pyrite-type PtSb2 (space group Pa-3); DFT (LDA); lowest zone-center optical phonon frequency (negative if imaginary) 75.02 1/cm
URu4B4 (space group I41/acd); DFT (r2SCAN); reflectivity (450 nm) 56 %; reflectivity (550 nm) 56 %; reflectivity (633 nm) 58 %; reflectivity (650 nm) 58 %
MnP-type ruthenium monophosphide, at 12 GPa; vdW-DF3-opt2; density of states N(E) averaged over approximately E_F ± 0.2 eV 0.511 states/eV per atom
Y6AuZn5 (space group Cmmm); DFT (r2SCAN); λ_dip (reflectance) 400 nm; reflectivity at the bottom of the spectral dip 45 %
CsNaSn2O3 (space group C2); MACE-MPA-0 (machine-learned potential) (remark: without LO-TO splitting); highest Γ-point phonon frequency 566 1/cm
LaFeGe2O7 (space group P2_1/c); r²SCAN+U and HSE06; ε_∞ 3.71; ionic contribution to the dielectric constant 7.67; index of refraction 1.93; optical birefringence 0.102; reflectivity below the band gap 0.100; clamped-ion polarisability 16.2 Å³ per formula unit
AlSiS3 (space group R-3), temperature: 300; r²SCAN+rVV10; r2SCAN BTE lattice thermal conductivity along c at 300 K 2.71 W/mK
BaMn2Sn2 (space group I4/mmm), (101) face, top layer half a plane of Ba, then Mn; DFT (r2SCAN); azimuthally averaged tensile surface stress 0.2 N/m
SnO monolayer/1T-TaS2; r²SCAN+rVV10; work per unit area to rigidly separate the interface 0.243 J m-2; out-of-plane spacing between the 2D layer and the electrode 3.472 Å; WF of the contact 5.190 eV; shift of the vacuum level caused by the 2D overlayer -0.304 eV
Fe2Rh6B (space group Fm-3m); DFT (PBEsol); density of states N(E) averaged over approximately E_F ± 0.4 eV 0.915 states/eV per atom; spin polarization near the Fermi level -6.38 %; largest local magnetic moment (spin contribution) 3.283 μ_B
C6H5I2N (space group P2_12_12_1), +2% biaxial strain in the (010) plane, other dimensions held; r²SCAN+D3(BJ); electron band mass 1.76 m0
bismuth oxyselenide (Bi2O2Se) (space group C2/c), missing Se atom (v(Se)), in the growth that favours it most; r²SCAN+rVV10 with HSE06 band edges (remark: further charges may be stable; From another starting structure this defect rearranged the whole cell, so a lower form exists, its energies are upper limits, and its levels may be wrong); defect formation enthalpy with the Fermi energy at midgap -0.13 eV
C4H4CdN10 (space group Pbcn), at 300 K; r²SCAN+rVV10; cutoff frequency for 50% of the phonon heat transport 44 1/cm
NdP (space group Fm-3m); DFT (r2SCAN); bare Drude plasma energy 1.78 eV; lowest plasmon energy 10.72 eV; solar absorptivity of the opaque material 64 %; visible light transmission (VLT) through a 10 nm film 45 %; mean ε2 over 800–2500 nm (interband only, no Drude term) 11
BaY2Ga6 (space group P6/mmm); DFT (r2SCAN); absorptive part of the interband relative permittivity at 0.5 eV 20; absorptive part of the interband relative permittivity at 0.75 eV 15; absorptive part of the interband relative permittivity at 1 eV 21; absorptive part of the interband relative permittivity at 1.25 eV 14; absorptive part of the interband relative permittivity at 1.5 eV 23; absorptive part of the interband relative permittivity at 2 eV 13
La2AgP2O (space group C2/m), at 300 K; DFT (r2SCAN); phononic part of the thermal conductivity for heat flow along the crystallographic a axis 1.8 W/mK; b-axis lattice thermal conductivity 4.4 W/mK; κ_L along c 2.3 W/mK
C7H6O2S5 (space group P21); r²SCAN+rVV10; average Bader volume per C atom 8.6 Å^3; average Bader volume per H atom 6.1 Å^3; average Bader volume per O atom 13.0 Å^3; average Bader volume per S atom 25.5 Å^3
GdBrF2 (space group R-3m); an estimate of Ce³⁺'s light (r²SCAN+U ΔSCF and a learned potential's force constants); estimated ΔE_Stokes(Ce³⁺) 0.52 eV; estimated bandwidth of each component of the Ce³⁺ emission doublet at 300 K 281 meV
V4Ir5Al (space group P4/mmm); DFT (r2SCAN); V_zz(Al) -0.44 ×10²¹ V/m²; electric field gradient asymmetry η at the aluminum nucleus 0.00; Al NQCC (absolute value) 1.56 MHz; position of the highest-frequency peak in the aluminum NQR spectrum 0.467 MHz
InAlSb (In fraction 0.889) (space group F-43m), statistically disordered mixed crystal; hybrid DFT (HSE06); calculated E_gap with SO coupling 0.35 eV; calculated band-gap bowing 0.16 eV; bowing parameter b (with SOC) 0.04 eV
VNi4Zn3 (space group I4/mmm); DFT (r2SCAN); highest magnetic moment on any atom 1.53 μ_B; μ_0M 0.35 T; absolute DOS spin polarization at E_F 47 %; lowest energy among non-FM spin configurations, referenced to FM 80 meV per magnetic atom
K2GeAs2 (space group Ibam), C dopant on an As site (C(As)); r²SCAN+rVV10 with HSE06 band edges; number of unpaired spins in charge state 0 1; number of unpaired spins in charge state -1 0.00
hcp Cu (space group P63/mmc); DFT (r2SCAN); longitudinal sound speed in the polycrystalline material 5.080 km/s; aggregate shear-wave velocity V_S 2.485 km/s; elastic Debye temperature θ_D 368.3 K; vs observed: Cu (fcc, Fm-3m): transverse speed of sound 2310 m/s (polycrystal); Cu (phase not stated): longitudinal speed of sound 4.76 km/s (bulk (plate) velocity, annealed), Debye temperature 343 K (limit as T approaches 0 K)
Pd2Ag3Au6 (space group C2/m); DFT (r2SCAN); bare plasma frequency ω_pl 6.99 eV; Fermi velocity v_F (rms) 10.4 ×10⁵ m/s; bulk resistivity × electron mean free path 10.6 ×10⁻¹⁶ Ω m²; minimum plasma energy ħω_p 6.32 eV; highest plasma frequency ω_p in any direction 7.74 eV; figure of merit ρλ along the optimal transport axis 8.26 ×10⁻¹⁶ Ω m²
RbCrUO6 (space group P2_1/c); r²SCAN+U shifted to the HSE06 gap; RI (long-wavelength limit) 1.94; ε_∞ 3.75; 589 nm refractive index 2.00; static electronic birefringence 0.107; optical birefringence at 589 nm 0.095; Abbe value 21
Zn6InGa2 (space group P4/mmm); DFT (r2SCAN); ε_1 at 633 nm -31; imaginary relative permittivity (2nk) at 633 nm 22
Sn2CSi5 (space group Cmm2); DFT (LDA) (remark: doubtful: it includes the strain energy of another functional's geometry); formation energy 0.35 eV per atom
SrPt4As6 (space group C2/c), hole transport; r²SCAN+SOC (remark: The undoped crystal's own electrons and holes change the coefficient by 10 μV/K or more up to 10¹⁹ per cm³ at 600 K and up to 10²⁰ at 900 K, and the second set's often at heavier doping and lower temperature too. Those values, of which some even have their sign reversed, hang on the gap, and on giving electrons and holes the same relaxation time. r2SCAN usually makes a gap too narrow. HSE06 gives these bands a gap of 0.49 eV); Seebeck coefficient at 600 K and a carrier concentration of 1e+18 cm⁻³ 20 uV/K; Seebeck coefficient at 600 K and a carrier concentration of 1e+19 cm⁻³ 347 uV/K; Seebeck coefficient at 600 K and a carrier concentration of 1e+20 cm⁻³ 240 uV/K; Seebeck coefficient at 600 K and a carrier concentration of 1e+21 cm⁻³ 76 uV/K
RbCr3O8 (space group C2/m); r²SCAN+U; bulk modulus K 32 GPa
Zn2Sn3Te5 (space group R3m); hybrid DFT (HSE06); calculated minimum vertical gap between the valence and conduction bands 0.75 eV; calculated E_gap with SO coupling 0.61 eV
RbDyO2 (space group R-3m), Cl dopant on an O site (Cl(O)); r²SCAN with HSE06 band edges (remark: further charges may be stable; 4f levels left out); charge-state transition level (+1/0) referenced to the VBM 5.04 eV; charge-state transition level (+1/0) under the CBM 0.04 eV
Mg2TiO4 (space group P4122), Ti vacancy; r²SCAN with HSE06 band edges (remark: further charges may be stable); charge-state transition level (+1/0) referenced to the VBM 1.48 eV; charge-state transition level (+1/0) under the CBM 3.75 eV; charge-state transition level (0/-1) referenced to the VBM 1.99 eV; charge-state transition level (0/-1) under the CBM 3.24 eV; charge-state transition level (-1/-2) referenced to the VBM 2.07 eV; charge-state transition level (-1/-2) under the CBM 3.16 eV